Task: estimate the r2SCAN with HSE06 band edges result for WIr3 on top of F-terminated diamond(100) (remark: this method failed its lab check).
Answer: n-SBH 1.61 eV and p-SBH 3.69 eV

Task: estimate the r²SCAN result for NiZn15 [P-6m2].
Answer: volume 13.6 Å³ per atom

Q: What does r²SCAN give for Mg2Pd2Zn [Immm]?
A: The ħω_p (intraband, unscreened) is 6.83 eV, the smallest principal value of unscreened ħω_p is 5.37 eV, the first (lowest) plasmon energy is 8.73 eV, the plasmonic figure of merit −ε′/ε″ at 633 nm is 0.73, the absorptance averaged over the solar spectrum in the opaque limit is 29 % and the luminous transmittance of a 10 nm thick film is 39 %.

Task: estimate the r²SCAN result for MoFe2B4 [Immm].
Answer: maximum phonon frequency 830 1/cm, average phonon frequency ⟨ω⟩ 439 1/cm, Debye temperature ΘD based on the mean phonon frequency ⟨ω⟩ 842 K, largest frequency gap in the phonon band structure 113 1/cm, zero-point energy correction 81.6 meV per atom and cV(298 K) 0.479 J g⁻¹ K⁻¹

Q: What does r2SCAN+rVV10 give for MnAl2Te4 [I-42m] (temperature: 300 K)?
A: The κph ∥ a is 7.7 W m-1 K-1, the b-axis lattice thermal conductivity is 7.7 W m-1 K-1 and the κ_lat (c axis) is 3.9 W m-1 K-1.

Q: What does HSE06+D3(BJ) give for C16H6Cl2N4 [P21/c] (at p = 3 GPa)?
A: The volume is 9.8 Å³ per atom.
Experiment gives C16H6Cl2N4 (P21/c) at ambient pressure a volume of 11.69 Å³/atom (296 K, diffraction).

Q: What does r2SCAN+U give for CoZrSbO6 [P42nm]?
A: The spacing between the uppermost valence band and the next one of like spin is 0.28 eV.

Q: What does GGA-PBEsol give for LiHg2TlSe2S2 [C2] (remark: without LO-TO splitting)?
A: The highest-frequency Γ mode without LO–TO splitting is 383 1/cm.

Task: estimate the HSE result for InVCl4 [C2/c].
Answer: magnitude of the largest V magnetic moment within atomic spheres 1.75 μB

Task: estimate the r2SCAN+U result for LiCaMg4Cr4Si5O20(AsO4) [I-4c2].
Answer: energy relative to competing phases 50 meV per atom

Task: estimate the PET-OMat-S (machine-learned potential) result for Mn2ZnC [R-3m].
Answer: C44 60.76 GPa, isotropic Poisson ratio (VRH) 0.300, vL (polycrystal) 5.938 km s⁻¹, transverse sound velocity vt of the polycrystalline aggregate 3.176 km s⁻¹ and θD from the mean sound velocity 471.9 K

Task: estimate the HSE result for CdBe3S2Te2 [Pm].
Answer: calculated smallest valence-to-conduction band gap at the same k-point 2.275 eV

Q: What does r²SCAN give for Mg2SnGeN4 [Pmn21]?
A: The G-modulus is 77.7 GPa, the Young's modulus is 198 GPa, the ν is 0.28, the ρ is 4.82 g/cm³, the bulk modulus is 148 GPa and the universal elastic anisotropy index is 0.13.

Q: What does HSE06+BSE give for Ca2Sn3O8 [C2/m]?
A: The refractive index at λ = 589 nm from the Bethe–Salpeter equation is 1.945.

Task: estimate the r2SCAN with HSE06 band edges result for V_O in tetragonal lead(II) tellurite (4a site, fractional coordinates 0.12, 0.48, 0.6, growth limit where the defect forms most readily).
Answer: defect formation energy at the valence band maximum (q = +2) -3.32 eV, defect formation energy at the valence band maximum (q = +1) -0.79 eV, defect formation energy at the valence band maximum (q = 0) 1.03 eV, defect formation energy at the valence band maximum (q = -1) 4.45 eV and defect formation energy at the valence band maximum (q = -2) 6.84 eV

Task: estimate the r2SCAN+U result for MnInTeO6 [Pc].
Answer: bulk modulus 176 GPa

Q: What does r²SCAN give for Cl on O's site in amorphous Nb2O5 (mean over sites, Fermi level at the valence band's top, against Cl2 molecules and O2 molecules) (remark: the same calculation in HSE06 failed its lab check; a learned potential made the glass)?
A: The E_f (q = +1) is -0.23 eV, the E_f (q = 0) is 2.71 eV and the E_f (q = -1) is 5.79 eV.

Q: What does r²SCAN give for Na3WO4F [Pnma]?
A: The percentage change in lattice constant a for a volume change of 1% is 0.59, the per cent change in b-axis length for a unit-cell volume change of 1 per cent is 0.25 and the axial strain εc (%) at a volume strain of 1% is 0.17.

Q: What does PET-OMat-S (machine-learned potential) give for Co4Pd [P-3m1]?
A: The volume is 11.9 Å³ per atom.

Task: estimate the SevenNet-0 (machine-learned potential) result for YCo5 [P6/mmm] (uniaxial [11-20] strain of -2%).
Answer: strain energy 2.040 meV per atom and uniaxial stress (+ tensile, − compressive) -2.367 GPa

Task: estimate the r2SCAN+rVV10 result for AgCdInSe3 [Cm].
Answer: energy above the hull (EAH) 14 meV per atom, atomization energy per atom 3.10 eV per atom and ρ 5.67 g/cm³

Q: What does MACE-MPA-0 (machine-learned potential) give for PdIn2 [I4/mcm] (remark: without LO-TO splitting)?
A: The highest-frequency Γ mode without LO–TO splitting is 179 1/cm.

Task: estimate the r2SCAN with HSE06 band edges result for N_O in GaAlO3 [R32] (Wyckoff 9e, fractional coordinates (0.71, 0, 0.5), defect formation energy minimized over allowed chemical potentials) (remark: further charges may be stable).
Answer: defect formation energy at the valence band maximum (q = +3) -0.79 eV, defect formation energy at the valence band maximum (q = +2) 0.27 eV, defect formation energy at the valence band maximum (q = +1) 1.54 eV, defect formation energy at the valence band maximum (q = 0) 2.85 eV and defect formation energy at the valence band maximum (q = -1) 5.46 eV

Task: estimate the r²SCAN result for the (021) surface of BaSrAg3 [Cmcm] (ending in BaAg over Ag).
Answer: surface energy σ 0.71 J/m2

Task: estimate the r2SCAN shifted to the HSE06 gap result for NaAlSi3O8 [P-1].
Answer: direct absorption edge (α = 1 μm⁻¹) 7.90 eV, calculated absorption onset relative to the band gap 1.03 eV, direct absorption edge (α = 10 μm⁻¹) 8.76 eV, coefficient of direct absorption for 589 nm light 0.00 per μm and ideal solar cell efficiency for a 0.5 μm thick absorber with direct absorption only 0.0 %

Task: estimate the PET-OMat-S (machine-learned potential) result for AgCu2AlO4 [I-42m].
Answer: lowest zone-centre optic mode frequency (negative when imaginary) 79.93 1/cm

Task: estimate the r2SCAN shifted to the HSE06 gap with spin–orbit coupling result for W2MoTe6 [P-6m2].
Answer: long-wavelength index of refraction 3.75, high-frequency dielectric constant ε∞ 14.0, n at 589 nm 4.37, birefringence Δn at long wavelengths 0.839, birefringence Δn at 589 nm 0.992 and direct absorption edge (α = 1 μm⁻¹) 1.17 eV

Task: estimate the r2SCAN+rVV10 result for KYI4 [C2/m].
Answer: hole effective mass along [010] 0.61 m0, hole mass 27° off the ab-plane normal 1.8 m0 and mh* along [10−1] 16 m0

Task: estimate the r2SCAN+U result for BaMoF7 [P21/c].
Answer: magnitude of e²qQ/h at the Mo site 7.73 MHz and highest ν_NQR(Mo) 2.27 MHz

Task: estimate the r²SCAN result for GaAl2P3 [Imm2] (at p = 8 GPa).
Answer: calculated band gap Eg 1.75 eV

Q: What does r2SCAN+rVV10 give for SrLaCuTeS2 [Cmcm] (remark: elastically unstable)?
A: The stiffness coefficient c11 is 116 GPa, the stiffness coefficient c12 is 29.4 GPa, the stiffness coefficient c13 is 12.5 GPa, the stiffness coefficient c22 is 53.4 GPa, the stiffness coefficient c23 is 24.6 GPa and the stiffness coefficient c33 is 79.7 GPa.

Q: What does DD-RSH-CAM give for interstitial H in SiSeS [C2/m]?
A: The (-/+) transition level above the valence band is 2.39 eV and the (-/+) transition level below the conduction band is 1.60 eV.